| Crystal | Space group | Case | Functional | Remark | Volume [Å³/atom] | measured |
|---|---|---|---|---|---|---|
| thortveitite-type In2Ge2O7 | C2/m, no. 12 | -1.2% biaxial strain in the (100) plane | vdW-DF-cx | - | 13 | unstrained In2Ge2O7 (C2/m): volume = 12.54 Å³/atom (diffraction) |
| NaSrPbNbO6 | F-43m | - | HSE | - | 14 | - |
| V3Mn6ZnCd2 | Cmmm, no. 65 | - | GGA-PBEsol | doubtful | 13 | - |
| Ti2Sn3O10 | P-421m, no. 113 | - | r²SCAN | - | 11 | - |
| Co | P4132 | - | GGA-PBEsol | - | 11 | Co (Fm-3m): volume = 11.13 Å³/atom (291 K, diffraction) |
| ZnNi9O10 | P-1, no. 2 | - | r²SCAN+U | - | 9 | - |
| Pd3Ge2 | Cmcm | - | r²SCAN | - | 16 | - |
| Ba4Sn4O11 | Amm2, no. 38 | - | r²SCAN | - | 15 | - |
| Sr2W3O8 | C2/m, no. 12 | - | GGA-PBEsol | - | 13 | - |
| double perovskite Sr2AlNbO6 | - | - | SOGGA | - | 12 | - |
| RbFeO6I | P312, no. 149 | at 20 GPa | GGA-PBEsol | doubtful: it relaxed to a cell whose proportions differ from the given one's by over 8% | 12 | - |
| LaTaNbCu2 | I-4m2, no. 119 | - | GGA-PBEsol | - | 19 | - |
| NaBeSb | P4/nmm, no. 129 | - | HSE | - | 21 | NaBeSb (P63/mmc): volume = 23.10 Å³/atom (diffraction) |
| FeTi2Si2 | C2/m, no. 12 | -3% biaxial strain in the (001) plane | LDA | - | 13 | - |
| Mo3Al2C | P4132 | +0.8% uniaxial strain along [111] | r²SCAN | - | 13 | - |
| Ni6In2N | P4/mmm | - | r²SCAN | - | 12 | - |
| Tl3Bi3USe8 | R-3m, no. 166 | - | r²SCAN+rVV10 | - | 31 | - |
| C2V3Mo | P-3m1, no. 164 | - | r²SCAN | - | 11 | - |
| CrFe12Ge3 | Pm-3m, no. 221 | - | r²SCAN | - | 12 | - |
| CsLaSnI6 | P312 | - | r²SCAN+rVV10 | - | 51 | - |
| ZrMn6Ge6 | P6/mmm, no. 191 | - | r²SCAN | - | 14 | volume = 14.27 Å³/atom (diffraction) |
| CsTi2OTe2 | P4/mmm, no. 123 | - | r²SCAN+rVV10 | - | 25 | - |
| Sc2Cr2CSi2 | C2/m | - | r²SCAN | - | 14 | - |
| CsV2Cl8 | C2/m, no. 12 | - | r²SCAN+U+rVV10 | - | 31 | - |